Calculated properties

Crystal & Symmetry & Case & expt. & Method & Remark & Result \\
\hline
tetragonal PbTeO$_{3}$ & P4$_{1}$ & point defect O$_\text{i}$ & - & r2SCAN with HSE06 band edges & further charges may be stable & zero-phonon line (ZPL) for hole capture at q = -2 2.09 eV; Franck-Condon shift d$_{FC}$ for capture of a hole by a center of charge -2 1.16 eV; average vibrational quantum for hole capture by a center of charge -2 31 meV; lower-bound estimate of the Huang–Rhys parameter S for hole trapping in charge state -2 37.7; classical nonradiative hole-trapping barrier (defect charge -2 before capture) 0.19 eV; emission peak energy for radiative hole capture in charge state -2 0.93 eV \\
monoclinic RhTeCl & C2/m & +1.2% shear, axes [001] and [010] & unstrained RhTeCl (C2/m): band gap = 0.7 eV (295 K, transmission EELS excitation onset) & HSE06+D3 & - & calculated E$_{g}$ (direct) 1.790 eV; hole effective mass m$_{h}$* harmonically averaged over directions 1.458 m_e; elastic strain energy 0.339 meV/atom; shear stress 0.385 GPa \\
monoclinic K$_{2}$MgNp$_{2}$S$_{6}$ & C2/m & - & - & r2SCAN+rVV10 & - & E(VB) − E(VB−1) in the spin channel of the valence-band maximum 0.00 eV \\
Ni2P2O7 & C2/m & (110) surface, ending in 2 O over Ni, from the bulk band edges & - & r2SCAN+U & - & surface ionization potential (IP) 7.80 eV \\
V4Mn5Fe & P4/mmm & - & - & r²SCAN & - & real permittivity ε′ at 633 nm 6.7; imaginary part of the dielectric constant at a wavelength of 633 nm 17 \\
orthorhombic SnTe & Pnma & (100) surface, Sn termination above Te & - & r2SCAN+rVV10 & - & calculated E$_{gap}$ at the surface 0.28 eV \\
graftonite Fe3(PO4)2 & P21/c & - & - & r2SCAN+U & - & formation energy per atom -2.14 eV per atom \\
orthorhombic YAgSi & Pnma & - & - & r²SCAN & - & Drude plasma frequency 1.46 eV; root mean square (RMS) electron velocity on the Fermi surface 3.69 ×10⁵ m/s; ρ$_{0λ}$ product 90.7 ×10⁻¹⁶ Ω m²; lowest free-carrier plasma energy 0.88 eV; ω$_{p}$,max 1.88 eV; ρ × λ (best axis) 56.3 ×10⁻¹⁶ Ω m² \\